Computed values

[PET-OMAD-S (machine-learned potential)] Ta4GaB [#124]: atomic volume = 14.9 Å3/atom
[r2SCAN+rVV10] Hg3AlTe3Br3 [#146]: atomic volume = 32.8 Å3/atom
[GFN1-xTB (tight binding)] GaAl5P4As2 [#8], +1% biaxial strain in the (001) plane: atomic volume = 21.9 Å3/atom
[r2SCAN+rVV10] CsHgAuSe2 [Cmme]: atomic volume = 30.6 Å3/atom
[r²SCAN] Sc6Ir2B [#131]: atomic volume = 18.8 Å3/atom
[PBEsol+D3] CsRb2Ag3Bi2 [#166]: atomic volume = 33.1 Å3/atom
[WC] α-molybdenum diboride [#191]: atomic volume = 8.7 Å3/atom [measured: volume 8.14 Å³/atom (diffraction)]
[r²SCAN] Na3Nd2ErS6 [#12]: atomic volume = 23.7 Å3/atom
[PET-OMat-S (machine-learned potential)] SrCaSi [P42/mmc]: atomic volume = 33.9 Å3/atom [measured: SrCaSi (Pnma): volume 30.63 Å³/atom (diffraction)]
[MACE-MPA-0 (machine-learned potential)] Sr2Ni2SnSi3 [#8], -0.75% uniaxial strain along [100]: atomic volume = 20.0 Å3/atom
[r²SCAN] La2Sr2S3OCl2 [#6]: atomic volume = 36.9 Å3/atom
[HSE06+D3(BJ)] WMoSe3Te [P3m1]: atomic volume = 19.8 Å3/atom
[r²SCAN] VCo3Ga2 [#123]: atomic volume = 11.5 Å3/atom
[r2SCAN+U] Zn2Ni9O13 [C2/m]: atomic volume = 9.3 Å3/atom
[r²SCAN] Pd14AuTe [#38]: atomic volume = 15.5 Å3/atom
[r²SCAN] In5AuSb6 [C222]: atomic volume = 34.2 Å3/atom
[GGA-PBEsol] Ba3As2Bi [#189]: atomic volume = 37.9 Å3/atom
[r2SCAN+rVV10] KLiHgTe2 [#119]: atomic volume = 30.4 Å3/atom
[r²SCAN] Zr6IrGe2 [#189]: atomic volume = 20.3 Å3/atom
[r2SCAN+rVV10] Sn3P2Se6 [#147]: atomic volume = 26.9 Å3/atom
[optB88-vdW] ilmenite-type lithium niobate [#148], +2% biaxial strain in the (11-20) plane: atomic volume = 11.7 Å3/atom [measured: unstrained LiNbO3 (R-3): volume 11.26 Å³/atom (diffraction)]
[r2SCAN+rVV10] Mg0.244Zn0.756Se [#216], random mixed crystal: atomic volume = 23.3 Å3/atom
[GGA-PBEsol] AgAlTe2 (silver aluminum telluride) [#156]: atomic volume = 26.1 Å3/atom [measured: AgAlTe2 (I-42d): volume 29.31 Å³/atom (diffraction)]
[r²SCAN] Ta2NbC3 [#164]: atomic volume = 11.2 Å3/atom